First-principles data

compound & symmetry & system & method & remark & result & observed \\
\hline
HfNb2P & Cmcm, No. 63 & +4.5% biaxial strain in the (001) plane & HLE17 & - & calculated energy band gap 0.00 eV & - \\
Ti2Nb2Mo3 & C2/m, No. 12 & - & r2SCAN & - & shear elastic modulus 58.0 GPa; Young's modulus E 158 GPa; ν 0.36; density 8.21 g cm⁻³; bulk modulus under hydrostatic loading 189 GPa; universal anisotropy index (5G_V/G_R + K_V/K_R − 6) 0.89 & - \\
zinc telluride (ZnTe) & - & interstitial carbon diffusion, -2 charge state & HSE06 & - & migration barrier for 3D diffusion 1.00 eV & - \\
SrLa2S2F4 & I4/mmm, No. 139 & at 300 K & r2SCAN & - & percentage ratio of third-order to harmonic forces under classical thermal sampling 16; four-phonon percentage of the total scattering rate of heat-carrying phonons 7; off-diagonal contribution to lattice thermal conductivity in percent 9 & - \\
RbCuPa2S5 & I4/mcm, No. 140 & - & HSE06 & - & calculated energy band gap 0.57 eV & - \\
Hf6AuIn & Pm-3, No. 200 & - & r2SCAN & - & DOS at the Fermi level 0.90 per eV per atom & - \\
Ta (110)/CaF2 (111) (fluorite type) & - & - & r²SCAN+rVV10 with HSE06 band edges & - & Schottky barrier to the conduction band 3.18 eV & - \\
alpha-HgI2 & P42/nmc & - & r²SCAN shifted to the HSE06 gap+SOC & - & calculated offset of the absorption onset above the band gap 0.11 eV; photon energy at which the direct absorption coefficient reaches 10 μm⁻¹ 2.74 eV; direct absorption coefficient at 589 nm 2.7 per μm; ideal solar cell efficiency for a 0.5 μm thick absorber with direct absorption only 24.1 % & - \\
TlNbF8 & Amm2 & - & SCAN+rVV10 & - & mean atomic volume 13.0 A^3/atom & - \\
In4NP2As & Pm & - & TPSSh & - & mean atomic volume 23.6 A^3/atom & - \\
PtSnSe & Pca2_1, No. 29 & point defect O(Se), in the growth that favours it most & r²SCAN with HSE06 band edges & - & formation energy for E_F in the middle of the band gap 2.03 eV & - \\
TaRh2Pt6 & P4_2/mnm, No. 136 & - & r2SCAN & - & wavelength of the reflectance dip 530 nm; reflectivity at the dip 59 % & - \\
Zr3Cr2Mn7 & R-3m, No. 166 & - & r2SCAN & - & EFG V_zz (Cr) -3.68 ×10²¹ V/m²; EFG asymmetry (Cr) 0.00; absolute value of the nuclear quadrupole coupling constant of chromium 13.4 MHz; Cr NQR frequency ν_NQR (highest line) 6.68 MHz & - \\
CaNbF6 & C2/m, No. 12 & - & r²SCAN shifted to the HSE06 gap & - & calculated offset of the absorption onset above the band gap 0.12 eV; photon energy at which the direct absorption coefficient reaches 10 μm⁻¹ 2.38 eV; direct absorption coefficient at 589 nm 0.00 per μm; ideal solar cell efficiency for a 0.5 μm thick absorber with direct absorption only 3.0 % & - \\
GdMoO4F & P2_1/c, No. 14 & - & r2SCAN & - & net magnetization 0.00 μB/atom & - \\
TaVMoRu & F-43m & - & HSE06 & - & lowest optical phonon frequency at Γ (imaginary shown as negative) 185.6 cm⁻¹ & - \\
6H-BaCrO3 & P6_3/mmc, No. 194 & - & r²SCAN+U & - & number of 5p electrons per barium atom in filled states 5.9; centroid of the occupied Ba 5p PDOS (E_F = 0) -10.98 eV; number of 3d electrons per chromium atom in filled states 4.0; centroid of the occupied Cr 3d PDOS (E_F = 0) -3.32 eV; number of 2p electrons per oxygen atom in filled states 5.0; centroid of the occupied O 2p PDOS (E_F = 0) -3.03 eV & - \\
thallium tetrathiophosphate (Tl3PS4) & Pnma, No. 62 & - & revPBE+D3 & D3 may have made this false & mean atomic volume 32.8 A^3/atom & volume 26.53 Å³/atom (diffraction) \\
TaPd3Zn2 & P4/mmm, No. 123 & - & r2SCAN & - & mean atomic volume 14.6 A^3/atom & - \\
Sr3NiPtO6 & R-3c, No. 167 & - & r²SCAN+U & - & absolute value of the nuclear quadrupole coupling constant of nickel 20.2 MHz; Ni NQR frequency ν_NQR (highest line) 10.1 MHz; EFG V_zz (O) 10.1 ×10²¹ V/m²; EFG asymmetry (O) 0.54; absolute value of the nuclear quadrupole coupling constant of oxygen 6.26 MHz; O NQR frequency ν_NQR (highest line) 1.79 MHz & - \\
Co2In3Ni2 & R3m, No. 160 & - & PBEsol+DMFT & - & largest long-lived d-shell local moment in the paramagnetic state 1.174 μ_B; maximum instantaneous local moment of a d shell 1.687 μ_B; effective mass enhancement 3.044 & - \\
orthorhombic lanthanum scandate & Pnma, No. 62 & point defect Hf(Sc), 1 in 8 & rMS-RPBEl & doubtful: it includes the strain energy of another functional's geometry & substitution energy E_sub 1.66 eV & - \\
Nb3V3Pt2 & R32 & - & r2SCAN & - & calculated energy band gap 0.00 eV & - \\
Yb2Ni12P7 & P-6 & - & r2SCAN & - & real dielectric function ε_1(633 nm) -2.3; imaginary permittivity ε″ at 633 nm 15 & - \\